Calculated properties

When InTe (Pm-3m) is calculated with r2SCAN+rVV10, the volume is 28.1 Å³ per atom. As measured, InTe (Fm-3m) has a volume of 29.22 Å³/atom (diffraction).